## CuHgSeCl (space group Pbam)
HSE06 hybrid DFT results
calculated least direct gap: 1.57 eV
calculated band gap with spin-orbit coupling: 1.58 eV
calculated least direct gap with spin-orbit coupling: 1.58 eV

## Li₂CaH₄ (space group I4₁/amd)
HSE06 hybrid DFT results
calculated least direct gap: 3.48 eV
calculated band gap with spin-orbit coupling: 3.16 eV

## CaPdTe (space group P6₃/mmc)
HSE06 hybrid DFT results
calculated least direct gap: 0.23 eV
calculated band gap with spin-orbit coupling: 0.11 eV
calculated least direct gap with spin-orbit coupling: 0.11 eV

## LiLaEuS₃ (space group C2/m)
HSE06 hybrid DFT results
calculated least direct gap: 0.91 eV

## RbKGa₃ (space group I4/mmm)
HSE06 hybrid DFT results
calculated least direct gap: 0.71 eV
calculated band gap with spin-orbit coupling: 0.57 eV

## Ac₃Al₂RhO₉ (space group P-3m1)
HSE06 hybrid DFT results
calculated least direct gap: 3.70 eV
calculated band gap with spin-orbit coupling: 3.66 eV
calculated least direct gap with spin-orbit coupling: 3.66 eV

## MnTiS₄ (space group C2/m)
HSE06 hybrid DFT results
calculated least direct gap: 0.81 eV

## ordered Cs₀.₇₅Na₀.₂₅Pb (space group Cmcm)
HSE06 hybrid DFT results
calculated least direct gap: 1.10 eV
calculated band gap with spin-orbit coupling: 0.83 eV
calculated least direct gap with spin-orbit coupling: 0.99 eV

## Li₂CdCoF₆ (space group R3)
HSE06 hybrid DFT results
calculated least direct gap: 4.47 eV

## AgGaP₂S₆ (space group C2)
r2SCAN+rVV10 results
calculated least direct gap: 1.65 eV

## K₆CuSi₂O₈ (space group P-1)
HSE06 hybrid DFT results
calculated least direct gap: 3.82 eV

## NaLiCdO₂ (space group P3m1)
HSE06 hybrid DFT results
calculated least direct gap: 2.64 eV
calculated band gap with spin-orbit coupling: 2.64 eV

## sodium selenate (space group Fddd)
GW (G₀W₀@r2SCAN) results
calculated least direct gap: 7.54 eV
quasiparticle weight at valence top: 0.79
quasiparticle weight at conduction bottom: 0.86
calculated band gap with spin-orbit coupling: 7.47 eV
calculated least direct gap with spin-orbit coupling: 7.54 eV

## NdBi₃O₄Br₄ (space group Amm2)
HSE06 hybrid DFT results
remark: 4f levels left out
calculated least direct gap: 3.29 eV

## BaCdB₂O₅ (space group C2)
HSE06 hybrid DFT results
calculated least direct gap: 4.91 eV
calculated band gap with spin-orbit coupling: 4.53 eV

## Zn₄NiO₅ (space group R3m)
r2SCAN+U results
calculated least direct gap: 1.15 eV

## BiPaSe₄ (space group P2/m)
HSE06 hybrid DFT results
calculated least direct gap: 2.22 eV
calculated band gap with spin-orbit coupling: 1.81 eV
calculated least direct gap with spin-orbit coupling: 1.96 eV

## SrCdB₂O₅ (space group C2/c)
r2SCAN meta-GGA results
calculated least direct gap: 4.01 eV

## KBeScTe₃ (space group Cmcm)
HSE06 hybrid DFT results
calculated least direct gap: 1.71 eV
calculated band gap with spin-orbit coupling: 1.35 eV
calculated least direct gap with spin-orbit coupling: 1.47 eV

## costibite CoSbS (space group Pmn21)
HSE06 hybrid DFT results
calculated least direct gap: 1.12 eV
calculated band gap with spin-orbit coupling: 0.57 eV
experiment: CoSbS (Pbca): band gap = 0.69 eV (thermal gap from high-temperature resistivity, Arrhenius fit of resistivity), band gap = 0.69 eV (polycrystal, Arrhenius slope of the intrinsic resistivity above 700 K)

## C₁₀H₈CaF₄O₆ (space group C2/c)
HSE06 hybrid DFT results
calculated least direct gap: 4.49 eV
calculated band gap with spin-orbit coupling: 4.49 eV

## CsNbB₂O₆ (space group Pmn2₁), at the r²SCAN equilibrium geometry
an optimally tuned hybrid with spin-orbit coupling results
calculated least direct gap: 6.01 eV

## FrCuF₅ (space group Immm)
r2SCAN meta-GGA results
calculated least direct gap: 0.79 eV
calculated band gap with spin-orbit coupling: 0.69 eV

## copper(I) selenide (space group P4₃2₁2)
r2SCAN meta-GGA results
calculated least direct gap: 0.94 eV
experiment: Cu2Se (fluorite, Fm-3m): band gap = 1.2 eV (300 K, direct, uncertain)